monoclinic CdSiAsP in Cc by r2SCAN meta-GGA (remark: without LO-TO splitting) -> top zone-centre optical mode 470 cm⁻¹
LaHg3Al in I4mm, +1% biaxial strain in the (001) plane, other dimensions held by SevenNet-l3i5 (machine-learned potential) (remark: without LO-TO splitting) -> top zone-centre optical mode 263 cm⁻¹
4H-RuBaO3 in P6_3/mmc by r2SCAN meta-GGA (remark: without LO-TO splitting) -> top zone-centre optical mode 621 cm⁻¹ [observed: RuBaO3 (4-layer polytype, P63/mmc): highest zone-centre phonon = 619 cm⁻¹ (film, 300 K, Raman scattering)]
BaCdLa2O5 in Immm by r2SCAN+D3(BJ)-ATM (remark: without LO-TO splitting) -> top zone-centre optical mode 762 cm⁻¹